Calculated properties

formula, symmetry, case, method, result, measured
SrCuBiS3, "P21/m, No. 11", "(010) facet, 3.9 Å thick", vdW-DF2, surface electron affinity (EA) 3.47 eV, -
Pt2Si3, "P63/mmc, No. 194", -, r2SCAN, plasma frequency ω_p 6.00 eV; root mean square (RMS) electron velocity on the Fermi surface 9.49 ×10⁵ m/s; electrical resistivity times electron MFP 13.5 ×10⁻¹⁶ Ω m²; plasma frequency along the direction where it is lowest 4.81 eV; max. plasma freq. 6.52 eV; best-axis ρλ 11.5 ×10⁻¹⁶ Ω m², -
"InGaP2(001) [zincblende (100)] grown on La2Si2O7(001), lattice match 2", -, -, r2SCAN+rVV10 with HSE06 band edges, valence band step from the substrate to the film 3.36 eV; conduction band step from the substrate to the film -1.81 eV, -
2H-YCuO2, -, "neutral oxygen vacancy (VO), μ_O at the O-rich limit", HSE06, formation energy E_f 5.42 eV, -
Tl2TeSe4, "C2/m, No. 12", -, r2SCAN+rVV10, conduction-band effective mass 0.23 mₑ, -
FeSc2RuTe6, "F222, No. 22", -, r2SCAN+rVV10, max. atomic moment 3.44 μ_B; saturation magnetization 0.00 T; absolute spin polarisation at the Fermi level 0.00 %; energy by which FM order is favored over the best competing order -39 meV per magnetic atom, -
Ca2SnSe2S2, "Pbam, No. 55", -, HSE06, heat of formation -1.47 eV per atom, -
C16H11NO3, "P-1, No. 2", -, r2SCAN+rVV10, C 2p orbital occupancy per atom 2.7; occupied C 2p band center relative to the valence band maximum -5.48 eV; H 1s orbital occupancy per atom 0.6; occupied H 1s band center relative to the valence band maximum -6.63 eV; O 2p orbital occupancy per atom 4.6; occupied O 2p band center relative to the valence band maximum -4.37 eV, -
C7H8AgN3O4, P-1, -, r2SCAN+rVV10, nearest-neighbour bond length d(N–H) 1.01 angstrom; nearest-neighbour bond length d(C–H) 1.08 angstrom; nearest-neighbour bond length d(O–N) 1.24 angstrom; nearest-neighbour bond length d(C–O) 1.26 angstrom; nearest-neighbour bond length d(C–N) 1.34 angstrom; smallest carbon–carbon separation d_min 1.37 angstrom, -
W2Co21B6, "Fm-3m, No. 225", -, r2SCAN, absorptive part of the interband relative permittivity at 0.5 eV 72; absorptive part of the interband relative permittivity at 0.75 eV 55; absorptive part of the interband relative permittivity at 1 eV 51; absorptive part of the interband relative permittivity at 1.25 eV 42; absorptive part of the interband relative permittivity at 1.5 eV 35; absorptive part of the interband relative permittivity at 2 eV 27, -
(NH4)2SrFe(CN)6, "P21/c, No. 14", -, r2SCAN+rVV10 shifted to the HSE06 gap, refractive index extrapolated to infinite wavelength 1.70; optical dielectric constant 2.88; n at 589 nm 1.72; birefringence in the long-wavelength limit 0.014; birefringence at a wavelength of 589 nm 0.016; Abbe number (ν_d) 36, -
Ca4Ge5Si2, "P2/m, No. 10", -, r2SCAN, Ge 4s orbital occupancy per atom 1.6; centroid of the occupied Ge 4s PDOS (E_F = 0) -8.46 eV; Ge 4p orbital occupancy per atom 3.2; centroid of the occupied Ge 4p PDOS (E_F = 0) -2.96 eV; Si 3p orbital occupancy per atom 3.3; centroid of the occupied Si 3p PDOS (E_F = 0) -3.81 eV, -
cubic calcium metasilicate perovskite, "Pm-3m, No. 221", -, r2SCANh, atomic volume 9.1 Å3/atom, CaSiO3 (P-1): volume = 13.26 Å³/atom (diffraction)
PuOs3B2, "P6/mmm, No. 191", -, r2SCAN, dip position in the reflection spectrum 480 nm; reflectivity at the dip wavelength 42 %, -
Hg2GaCl5, "P2/c, No. 13", (010) facet, r2SCAN+rVV10, surface ionization energy 7.67 eV, -
Na2UN3, "C2/m, No. 12", -, r2SCAN shifted to the HSE06 gap, theoretical absorption onset relative to the band gap 0.10 eV; threshold energy for direct absorption of 10 per micrometer 1.28 eV; ideal solar conversion efficiency of a 0.5 micron thick PV cell without phonon-assisted absorption 28.2 %, -